{"compound": "paramelaconite (Cu4O3)", "method": "HSEsol", "volume [Å³/atom]": 11.6, "observed": "volume 12.09 Å³/atom (diffraction)"}
{"compound": "cubic TiRhCuGa", "space_group": "F-43m, no. 216", "system": "+2.4% isotropic strain within the (111) plane", "method": "DFT-PBEsol", "volume [Å³/atom]": 14.0}
{"compound": "tetragonal Cs3Pb2I7", "space_group": "I4/mmm, no. 139", "method": "r2SCAN+rVV10", "volume [Å³/atom]": 50.9}
{"compound": "rhombohedral Y2ZnNi3", "space_group": "R-3m, no. 166", "method": "PET-OMat-S (machine-learned potential)", "volume [Å³/atom]": 16.2}
{"compound": "orthorhombic Ti5Ru6", "space_group": "Immm, no. 71", "system": "+2% isotropic strain within the (100) plane", "method": "DFT (r2SCAN)", "volume [Å³/atom]": 15.4}
{"compound": "tetragonal Cu5SiSb", "space_group": "P4/mmm, no. 123", "method": "DFT (r2SCAN)", "volume [Å³/atom]": 14.1}
{"compound": "trigonal Ga2AlBP4", "space_group": "P3m1, no. 156", "system": "+3% isotropic strain within the (10-10) plane", "method": "WC", "volume [Å³/atom]": 19.1}
{"compound": "tetragonal ScFe2Ga2C", "space_group": "P4/mmm, no. 123", "method": "DFT (r2SCAN)", "volume [Å³/atom]": 13.3}
{"compound": "orthorhombic ZrV2N", "space_group": "Cmmm, no. 65", "system": "5 GPa", "method": "DFT (r2SCAN)", "volume [Å³/atom]": 13.0}
{"compound": "VB2", "space_group": "R-3m", "system": "+1.6% uniaxial strain along [0001]", "method": "hybrid DFT (HSE06)", "volume [Å³/atom]": 8.2, "observed": "unstrained VB2 (P6/mmm): volume 7.82 Å³/atom (diffraction)"}
{"compound": "rhombohedral Si5GeSn4", "space_group": "R3m, no. 160", "method": "hybrid DFT (HSE06)", "volume [Å³/atom]": 25.9}
{"compound": "monoclinic Sc2Br3Cl", "space_group": "C2/m, no. 12", "method": "r2SCAN+rVV10", "volume [Å³/atom]": 25.8}